{"compound": "La₃O₃Sb", "space_group": "C2/m", "system": "O vacancy, site 4i at 0.31 0 0.59", "method": "r2SCAN with HSE06 band edges", "no. of unpaired electrons for defect charge +1": 1, "no. of unpaired electrons for defect charge 0": 2, "no. of unpaired electrons for defect charge -1": 3, "no. of unpaired electrons for defect charge -2": 0.00}
{"compound": "AgHfIn", "space_group": "Pmmn", "method": "r²SCAN", "ε″ (interband, 0.5 eV)": 40, "ε″ (interband, 0.75 eV)": 33, "ε″ (interband, 1 eV)": 26, "ε″ (interband, 1.25 eV)": 20, "ε″ (interband, 1.5 eV)": 17, "ε″ (interband, 2 eV)": 16}
{"compound": "BaCr₂FeO₈", "space_group": "C2/m", "method": "HSE", "calculated bandgap [eV]": 0.98}
{"compound": "Ag₂Au₈In", "space_group": "C2/m", "method": "r²SCAN", "bare plasma frequency ωpl [eV]": 6.57, "RMS Fermi velocity [×10⁵ m/s]": 10.6, "ρλ [×10⁻¹⁶ Ω m²]": 12.8, "minimum plasma energy ħω_p [eV]": 6.33, "largest intraband plasma frequency [eV]": 6.99, "ρλ product along the best axis [×10⁻¹⁶ Ω m²]": 11.6}
{"compound": "AuGa on AlN(000-1)", "method": "r²SCAN", "interfacial energy per unit area (γ_int) [J/m^2]": 1.73}
{"compound": "MnO₆Sm₂Ti", "space_group": "P2₁/c", "system": "at 300 K", "method": "r2SCAN+U", "median mean free path of heat-carrying phonons [nm]": 46, "κ-weighted median phonon speed [km s⁻¹]": 3.0, "median lifetime of heat-carrying phonons [ps]": 13}
{"compound": "AgBiBr₆Na₂", "space_group": "R3", "method": "GGA-PBEsol", "c13 [GPa]": 20.34, "c33 [GPa]": 32.75, "c44 [GPa]": 7.35, "VRH Poisson's ratio": 0.377, "longitudinal acoustic velocity (polycrystalline average) [km s⁻¹]": 2.667, "shear sound speed (polycrystalline) [km s⁻¹]": 1.185}
{"compound": "Mg4Se3S", "space_group": "Pm-3m", "method": "r²SCAN", "Se 4p orbital occupancy per atom": 5.4, "barycentre of the filled part of the Se 4p band referenced to the valence band edge Ev [eV]": -2.11, "S 3p orbital occupancy per atom": 5.4, "barycentre of the filled part of the S 3p band referenced to the valence band edge Ev [eV]": -1.98}
{"compound": "BrIn₂S₄Sc", "space_group": "C2/m", "method": "GGA-PBEsol", "mean atomic volume [Å3/atom]": 22.1}
{"compound": "RhWZn", "space_group": "P4/nmm", "method": "r²SCAN", "W-site Vzz [×10²¹ V/m²]": -3.76, "W-site field-gradient asymmetry parameter": 0.00, "Rh-site Vzz [×10²¹ V/m²]": 1.93, "Rh-site field-gradient asymmetry parameter": 0.00, "Zn-site Vzz [×10²¹ V/m²]": 1.23, "Zn-site field-gradient asymmetry parameter": 0.00}
{"compound": "Mg₂S₃Te₃Zn₄", "space_group": "P3m1", "method": "r²SCAN", "calculated density [g/cc]": 4.333, "avg. NN distance rNN [angstrom]": 2.472, "a-axis lattice constant [angstrom]": 4.138, "lattice parameter c [angstrom]": 20.39, "average distance from the Mg site to its 4 nearest neighbors [angstrom]": 2.598}
{"compound": "O₁₆Rh₃Sr₈Ta", "space_group": "I-4", "method": "r²SCAN", "Js [T]": 0.049, "electron spin polarisation at εF [%]": -63}
{"compound": "BLaRh₂Zn₂", "space_group": "P4/mmm", "method": "mBEEF", "mean atomic volume [Å3/atom]": 16.3}
{"compound": "Ba2SmInSe5", "space_group": "Cmc21", "method": "GGA-PBEsol", "a-axis lattice constant [angstrom]": 4.276, "b [angstrom]": 18.716, "lattice parameter c [angstrom]": 13.181, "measured": "a = 4.287, b = 18.805, c = 13.25 Å (153 K, diffraction, on the paper's own axes)"}
{"compound": "YMnInTe3", "space_group": "Pnma", "method": "r2SCAN+rVV10", "Y 4d orbital occupancy per atom": 1.9, "Mn 3d orbital occupancy per atom": 5.4, "barycentre of the filled part of the Mn 3d band referenced to the valence band edge Ev [eV]": -3.36, "In 5s orbital occupancy per atom": 1.9, "barycentre of the filled part of the In 5s band referenced to the valence band edge Ev [eV]": -3.40, "In 5p orbital occupancy per atom": 1.1}
{"compound": "Co₄Pt₃Rh", "space_group": "C2/m", "method": "r²SCAN", "net magnetic moment μ [Bohr magnetons per atom]": 1.21}
{"compound": "Au₂Nb", "space_group": "P6/mmm", "method": "r²SCAN", "bulk resistivity times mean free path along the axis where the product is largest [×10⁻¹⁶ Ω m²]": 31.0}
{"compound": "CdSb₈Zn₃", "space_group": "P2₁", "system": "temperature: 600, bands: hse06, carriers: electrons, doping: 19", "method": "r2SCAN's bands fitted to HSE06's (with spin-orbit coupling)", "SOC-included HSE06 gap of the input bands [eV]": 1.15}
{"compound": "AgK₂S₄V", "space_group": "Fddd", "system": "holes", "method": "r2SCAN + spin-orbit coupling", "S (900 K, doping 1e+18 cm⁻³) [μV/K]": 748, "S (900 K, doping 1e+19 cm⁻³) [μV/K]": 551, "S (900 K, doping 1e+20 cm⁻³) [μV/K]": 355, "S (900 K, doping 1e+21 cm⁻³) [μV/K]": 172}
{"compound": "lead metatantalate", "space_group": "P4/mmm", "system": "+1.5% uniaxial strain along [001]", "method": "GGA-PBEsol", "mean atomic volume [Å3/atom]": 13.9}
{"compound": "Sn₀.₈₈₁Hf₀.₁₁₉O₂", "space_group": "P4₂/mnm", "system": "random-alloy phase", "method": "HSE", "calculated Eg (with SOC) [eV]": 3.20, "calculated band gap bowing parameter [eV]": -0.29}
{"compound": "BGe₂Ru₂Y", "space_group": "P4/mmm", "method": "r²SCAN", "mean imaginary part of the interband dielectric function from 800 to 2500 nm": 23}
{"compound": "Nb₂PdS₆", "space_group": "C2/m", "system": "isolated Ba impurity", "method": "r2SCAN+rVV10", "remark": "it replaces S", "E_sol at the solubility limit [eV]": 2.35, "change in volume on solute incorporation [Å³ per solute atom]": 8.6}
{"compound": "cesium tetrachloromanganate(II)", "space_group": "P2₁/m", "method": "HSE", "calculated bandgap [eV]": 5.35}
{"compound": "Cs₃Er₂Se₆Tb", "space_group": "C2/m", "method": "r2SCAN+rVV10", "remark": "4f levels left out", "distance to the convex hull [meV atom⁻¹]": 1, "calculated density [g/cc]": 6.00}
{"compound": "Cl₈Li₅Sc", "space_group": "Cmmm", "method": "r²SCAN", "mean atomic volume [Å3/atom]": 19.7}
{"compound": "Ni₁₃Pt₃", "space_group": "Amm2", "method": "r²SCAN", "net magnetic moment μ [Bohr magnetons per atom]": 0.69}
{"compound": "KVO₂(SeO₄)·H₂O", "space_group": "P2₁/c", "method": "r²SCAN", "effective mass of electrons [m0]": 4.40}
{"compound": "molybdenum tribromide", "space_group": "Pm-3m", "method": "AM05", "remark": "not the ground state; doubtful", "electronic density of states near the Fermi level (within about 0.2 eV) [states/eV per atom]": 1.266, "Fermi-surface average of vF [10⁵ m/s]": 4.064, "maximum site-projected spin moment [μ_B]": 0.001}
{"compound": "Fe₂MnRu", "space_group": "I4/mmm", "method": "r²SCAN", "absorption cross section per unit volume of a small sphere in water from 400 to 700 nm [μm²/μm³]": 8.1, "absorption cross section per unit volume of a small sphere in water from 700 to 1350 nm [μm²/μm³]": 4.3}
{"compound": "Rb4AgBr5", "space_group": "I4", "method": "r2SCAN+rVV10", "effective mass of holes in the c direction [m0]": 4.5}
{"compound": "BaGe₃Pd", "space_group": "I4mm", "method": "r²SCAN", "electron-phonon coupling strength": 0.47, "Σλ_ν/λ for the three lowest phonon branches (ν = 1–3) [%]": 27, "superconducting critical temperature Tc [K]": 0.76, "anisotropic superconducting transition temperature [K]": 0.80, "Tc^McMillan [K]": 0.86, "Tc^AD [K]": 0.88}